DFT results

Within optPBE-vdW, orthorhombic Rh1 Ti3 in Cmcm is found to have an average volume per atom of 16 A^3/atom.
rhombohedral F6 Hg1 Mg1 Na2 in R3 (R3 order with 77% unlike pairs) was studied in PBEsol, where its average volume per atom equals 13 A^3/atom.
Within r2SCAN, V5CrGe2 in P-4m2 is found to have an average volume per atom of 13 A^3/atom.
Within PBEsol, tetragonal Au9 Mn1 Nb2 in P4/mmm is found to have an average volume per atom of 17 A^3/atom.
Within PET-MAD-S 1.6 (machine-learned potential), orthorhombic F8 Mg1 Sr1 Zn2 in Cmmm (+0.8% biaxial strain in the (001) plane) is found to have an average volume per atom of 13 A^3/atom.
Within r2SCAN, cubic In3 Pu1 in Pm-3m is found to have an average volume per atom of 25 A^3/atom.
tetragonal Ce1 I1 N1 in P4/nmm was studied in r²SCAN+rVV10, where its average volume per atom equals 24 A^3/atom.
trigonal Cd2 Mg1 Se3 in P-3m1 was studied in PET-OMat-S (machine-learned potential), where its average volume per atom equals 23 A^3/atom.
Within HSE06, trigonal H1 In1 Sn1 Sr1 in P3m1 is found to have an average volume per atom of 25 A^3/atom.
Within r2SCAN, Be12Sb4O21 in P1 is found to have an average volume per atom of 9 A^3/atom.
monoclinic Pt3 Ru1 V1 in C2/m was studied in r2SCAN, where its average volume per atom equals 14 A^3/atom.
orthorhombic Al1 Au1 in Pnma (no spin) was studied in r2SCAN, where its average volume per atom equals 17 A^3/atom.
trigonal SrCmIO6 in P-31c was studied in r2SCAN, where its average volume per atom equals 16 A^3/atom.
monoclinic Pa1 Rb2 S6 U2 in C2/m was studied in r²SCAN+rVV10, where its average volume per atom equals 30 A^3/atom.
Within r²SCAN+rVV10, tetragonal Ag1 In1 Se4 Si1 in I-4 is found to have an average volume per atom of 25 A^3/atom.
Experiment gives YAlO3 (P63/mmc) a volume of 12.34 Å³/atom (diffraction). Within PBEsol, hexagonal YAlO3 is found to have an average volume per atom of 12 A^3/atom.
In the lab, C6H18AsCl2NSi2 (P-1) shows a volume of 11.81 Å³/atom (173 K, diffraction). triclinic C6H18AsCl2NSi2 in P-1 was studied in r²SCAN+rVV10, where its average volume per atom equals 11 A^3/atom.
CaAgSCl in R3m was studied in LDA, where its average volume per atom equals 23 A^3/atom.
tetragonal In1 Ta3 in P4/mmm (+1.2% biaxial strain in the (100) plane) was studied in PET-MAD-S 1.6 (machine-learned potential), where its average volume per atom equals 19 A^3/atom.
Within r2SCAN, tetragonal In2 O3 Si1 in I-42m is found to have an average volume per atom of 16 A^3/atom.
In the lab, C13H8F2O (C2/c) shows a volume of 10.87 Å³/atom (295 K, diffraction). monoclinic C13H8F2O in C2/c was studied in r²SCAN+rVV10, where its average volume per atom equals 10 A^3/atom.
Within r²SCAN+D3(BJ), monoclinic As2 Br2 S1 Se1 in Pm is found to have an average volume per atom of 26 A^3/atom.
Cd4O2TeSe in I-4 was studied in r2SCAN, where its average volume per atom equals 23 A^3/atom.
Ag2TeS in P21 was studied in r2SCAN, where its average volume per atom equals 25 A^3/atom.